[PBEsol + SOC] tetradymite-type Hf2PTe2 in R-3m: ΔSC = 0.018 meV, superconducting London penetration depth = 61 nm, coherence length in the superconducting state = 5000 nm, electronic heat capacity coefficient renormalised by electron-phonon coupling = 5.7 mJ/(K² mol of formula units), D(EF) including both spins = 0.36 per eV per atom, plasma frequency = 3.8 eV
[r2SCAN+U] NiTa2O6 in P42/mnm: magnitude of the Ni spin magnetic moment with spin-orbit coupling = 1.71 Bohr magnetons
[r2SCAN with HSE06 band edges] Sr4O(SeO3)Se2 in Pm, Vac_{O} center, 1a (0.88, 0, 0.59) (remark: further charges may be stable): number of unpaired spins in charge state +1 = 1, number of unpaired spins in charge state 0 = 0.00, number of unpaired spins in charge state -2 = 0.00, number of unpaired spins in charge state -4 = 0.00
[r²SCAN] Ta6NiSn2 in P-62m (remark: metallic, and in good metals electrons carry most of the heat): K/μ = 2.58, longitudinal speed of sound = 4.46 km s⁻¹, transverse speed of sound = 2.25 km s⁻¹, vm = 2.53 km s⁻¹, Debye temperature TD = 287 K, amorphous limit of the lattice thermal conductivity = 0.73 W m⁻¹ K⁻¹
[r²SCAN] Ba3Pt2 in R-3c: nearest-neighbour bond length d(Ba–Pt) = 3.16 Å
[GGA-PBEsol] In6AlP7 in I-4m2 (remark: doubtful): low-frequency dielectric constant = 13.6
[r²SCAN] BaMgSn3 in I4mm: unscreened plasma frequency = 5.23 eV, root mean square (RMS) electron velocity on the Fermi surface = 9.36 ×10⁵ m/s, resistivity–mean free path product (ρλ) = 18.7 ×10⁻¹⁶ Ω m², lowest free-carrier plasma energy = 1.51 eV, maximum plasma frequency = 6.31 eV, ρλ along the most favorable axis = 13.2 ×10⁻¹⁶ Ω m²
[EV93] CuGeO3 in C2/m, freestanding sheet, thickness of 2 layers (remark: not the ground state): surface ionization potential = 5.87 eV
[r2SCAN+rVV10] K3AsSe3 in P213, at 300 K: 50% quantile of the κL-weighted phonon frequency distribution = 21 cm⁻¹, 90% quantile of the κL-weighted phonon frequency distribution = 80 cm⁻¹
[r2SCAN+rVV10] MoO2(NO3)2 in P2_1/c: effective electron mass at 6° to the c direction = 5.4 m_0, electron effective mass along b = 14 m_0, electron eff. mass (6° off the (100) normal) = 15 m_0
[r²SCAN] Pd2CuBi in Fm-3m (remark: metallic, and in good metals electrons carry most of the heat): K/μ = 9.44, longitudinal speed of sound = 3.50 km s⁻¹, transverse speed of sound = 1.07 km s⁻¹, vm = 1.22 km s⁻¹, Debye temperature TD = 141 K, amorphous limit of the lattice thermal conductivity = 0.48 W m⁻¹ K⁻¹
[GGA-PBEsol] (0 0 1)-oriented Zr2N surface in I4_1/amd, 11.9 Å thick film: E_vac − EF = 3.26 eV
[r2SCAN+rVV10] glassy SiSe (atomic ratio Si:Se = 13:87) (remark: a learned potential made the glass): harmonic heat capacity at 500 K = 0.335 J/g·K, harmonic heat capacity at 600 K = 0.338 J/g·K
[r²SCAN] LaBiO2S in P2_1/m: elastic stiffness C44 = 40.4 GPa, elastic stiffness C55 = 26.4 GPa, elastic stiffness C66 = 16.6 GPa, elastic stiffness C15 = -1.5 GPa, elastic stiffness C25 = 2.5 GPa, elastic stiffness C35 = -10.9 GPa
[r²SCAN] Zr2Si in I4/mcm: plasma frequency along the a axis = 2.8 eV, plasma frequency ωp along c = 4.7 eV
[r2SCAN+U+rVV10] KBa2MnCl8 in P-1: local magnetic moment on Mn = 3.78 Bohr magnetons
[r²SCAN] La3ZnAl3 in C2/m: saturation magnetic polarisation Js = 0.025 T, P(EF) = 23 %
[r²SCAN] GdCo2B2 in I4/mmm: local magnetic moment on Gd = 7.06 Bohr magnetons, local magnetic moment on Co = -0.07 Bohr magnetons; vs measured: ordered moment = 6.4 μB (for Gd, quoted from Felner)
[r²SCAN] Ga on top of F-terminated diamond(110): interfacial energy = -3.90 J/m^2
[r2SCAN+rVV10] NbMo2Se2S4 in R3m: magnetic moment per atom = 0.00 Bohr magnetons per atom
[r²SCAN] Al34(NH)4(NH2)N31 in Cm: mean atomic volume = 10.0 Å³/atom
[r²SCAN] Zr3PdGa3 in C2/m: elastic stiffness C46 = -0.2 GPa
[r2SCAN+U] LaNiO3 in Pnma: nearest-neighbour bond length d(Ni–O) = 1.95 Å, nearest-neighbour bond length d(La–O) = 2.42 Å
[r2SCANh] ThOS in P4/nmm: lattice parameter a = 3.971 Å, lattice constant c = 6.764 Å; vs measured: a = 3.96, c = 6.75 Å (tetragonal)
[r²SCAN] La2MgPd3Ge4 in P-4m2: product of resistivity and electron mean free path along the least favourable axis = 29.0 ×10⁻¹⁶ Ω m²
[r2SCAN + SOC] TbAgSe2 in I41md (remark: The undoped crystal's own electrons and holes change the coefficient by 10 μV/K or more up to 10¹⁸ per cm³ at 900 K, and the second set's often at heavier doping and lower temperature too. Those values hang on the gap, and on giving electrons and holes the same relaxation time. r2SCAN usually makes a gap too narrow. In the DFT code and without spin-orbit coupling, HSE06 gives these bands a gap of 1.43 eV): intrinsic a-axis conductivity per unit relaxation time (σa/τ) at T = 600 K = 0.00049 ×10¹⁸ per Ω m s, intrinsic a-axis conductivity per unit relaxation time (σa/τ) at T = 900 K = 0.021 ×10¹⁸ per Ω m s, c-axis electrical conductivity per relaxation time σ/τ of the undoped material at 600 K = 0.00047 ×10¹⁸ per Ω m s, c-axis electrical conductivity per relaxation time σ/τ of the undoped material at 900 K = 0.015 ×10¹⁸ per Ω m s
[r2SCAN with HSE06 band edges] CaFe2O4-type BaLa2O4, Y_{Ba} center (remark: further charges may be stable): number of unpaired spins in charge state +1 = 0.00, number of unpaired spins in charge state 0 = 1
[r²SCAN] NaBa3Eu3Si6O20 in Ama2: elastic stiffness C44 = 41.3 GPa, elastic stiffness C55 = 40.5 GPa, elastic stiffness C66 = 45.3 GPa
[r²SCAN] TiV2Mo9 in Immm: density of states N(E) averaged over approximately EF ± 0.4 eV = 0.578 states/eV per atom, highest Gamma-point phonon wavenumber of the calculated cell = 305.0 cm⁻¹, energy of mixing ΔE_mix (reference states: VMo3 and TiMo3, both in space group Fm-3m) = -3.749 meV atom⁻¹
[TPSSh] BaMg2Sb2 in C2/c: calculated Eg (direct) = 1.774 eV
[r²SCAN] YPtSn in P-62m: absorptive part of the interband relative permittivity at 0.5 eV = 7.6, absorptive part of the interband relative permittivity at 0.75 eV = 7.2, absorptive part of the interband relative permittivity at 1 eV = 16, absorptive part of the interband relative permittivity at 1.25 eV = 25, absorptive part of the interband relative permittivity at 1.5 eV = 28, absorptive part of the interband relative permittivity at 2 eV = 19
[r²SCAN] Zr7Co2Pd2 in Imm2: absorptive part of the interband relative permittivity at 3 eV = 16, absorptive part of the interband relative permittivity at 5 eV = 9.6